crystal, symmetry, experiment, method, remark, optical index n, birefringence magnitude
orthorhombic Be4Sr2BaSi4B4O21, Pmn2_1, -, "r2SCAN, of the electrons alone, at long wavelengths", -, 1.712, 0.012
Ruddlesden-Popper strontium orthotitanate, I4/mmm, -, HSE06+D3, "of the electrons alone, at long wavelengths", 2.06, 0.0281
monoclinic iron(II) titanate, Cc, "FeTiO3 (ilmenite, R-3): refractive index 2.7 (at 589 nm, in the basal plane)", "HSE06, on the structure from r2SCAN+U, of the electrons alone, at long wavelengths", -, 2.351, 0.199
dysprosium gallium garnet (Dy3Ga5O12), -, -, r2SCAN+D3, "of the electrons alone, at long wavelengths", 1.96, 0.000
orthorhombic dysprosium orthoferrite, Pnma, "size of the birefringence 0.034 (orthorhombic perovskite, at 633 nm)", DFT-HSE06, "of the electrons alone, at long wavelengths", 2.23, 0.0507
Sr2CdTeO6, P21/c, -, "r2SCAN, of the electrons alone, at long wavelengths", -, 1.959, 0.008
monoclinic SnTi4Cu5Na10O20, C2/m, -, "HSE06, on the structure from r2SCAN+U, of the electrons alone, at long wavelengths", -, 1.985, 0.422
perovskite potassium magnesium fluoride, Pm-3m, "refractive index 1.404 (powder, at 589 nm, grain immersion)", DFT-PBE, "of the electrons alone, at long wavelengths", 1.44, 0.000
t-zirconia, -, "ZrO2 (baddeleyite, P21/c): size of the birefringence 0.07 (single crystal, at 589 nm); ZrO2 (tetragonal, P42/nmc): refractive index 2.05 (film, visible region, approximate)", B3LYP, "of the electrons alone, at long wavelengths", 2.18, 0.129
cubic strontium fluoride, Fm-3m, "refractive index 1.442 (C1, at 589 nm)", DFT-r2SCAN, "of the electrons alone, at long wavelengths", 1.47, 0.000